{"formula": "C6H5O4N3", "sg": "P21/c", "xc": "r2SCAN+rVV10", "volume [Å³/atom]": 10}
{"formula": "RhSi4O8N2Br", "sg": "P21/m, No. 11", "xc": "r2SCAN+rVV10", "volume [Å³/atom]": 16}
{"formula": "SnSi3", "sg": "P3m1, No. 156", "case": "(0001) plane strained biaxially by +1.5%", "xc": "DFT (PBEsol)", "volume [Å³/atom]": 24}
{"formula": "Fe3Se4 (triiron tetraselenide)", "sg": "Fd-3m, No. 227", "case": "pressure: 5 GPa", "lab value": "Fe3Se4 (C2/m) at ambient pressure: volume 17.70 Å³/atom (diffraction)", "xc": "hybrid DFT (HSE06)", "remark": "doubtful: the cell isn't fully relaxed", "volume [Å³/atom]": 19}
{"formula": "Y2CuSi", "sg": "Amm2, No. 38", "xc": "DFT (r2SCAN)", "volume [Å³/atom]": 22}
{"formula": "Zr2Pt2Se5Te3", "sg": "Pm", "xc": "rev-vdW-DF2", "volume [Å³/atom]": 25}
{"formula": "Ta2RhSe6", "sg": "C2/m, No. 12", "xc": "r2SCAN+rVV10", "volume [Å³/atom]": 22}
{"formula": "CaRuSn", "sg": "P4/nmm", "xc": "rev-vdW-DF2", "volume [Å³/atom]": 24}
{"formula": "delafossite CuGaO2", "sg": "R-3m", "case": "-0.5% biaxial strain in the (10-10) plane", "lab value": "unstrained CuGaO2 (R-3m): volume 11.32 Å³/atom (diffraction)", "xc": "hybrid DFT (HSE06)", "volume [Å³/atom]": 11}
{"formula": "LaTeSe2O", "sg": "P4/nmm, No. 129", "xc": "DFT (r2SCAN)", "volume [Å³/atom]": 24}
{"formula": "CuAt", "sg": "F-43m, No. 216", "xc": "HSE06+D3", "volume [Å³/atom]": 29}
{"formula": "Mg11Ir2", "sg": "I-43m, No. 217", "xc": "DFT (r2SCAN)", "volume [Å³/atom]": 19}
{"formula": "La2TiPd4Sb3", "sg": "P-4m2, No. 115", "xc": "DFT (r2SCAN)", "volume [Å³/atom]": 22}
{"formula": "tetragonal bismuth(III) oxybromide", "sg": "P4/nmm, No. 129", "lab value": "volume 20.64 Å³/atom (diffraction)", "xc": "r2SCAN+rVV10", "volume [Å³/atom]": 21}
{"formula": "Ta2Sn3Te10", "sg": "P-3m1", "xc": "r2SCAN+D3(BJ)", "volume [Å³/atom]": 30}
{"formula": "Ag5Cu", "sg": "P4/mmm, No. 123", "xc": "DFT (PBEsol)", "volume [Å³/atom]": 16}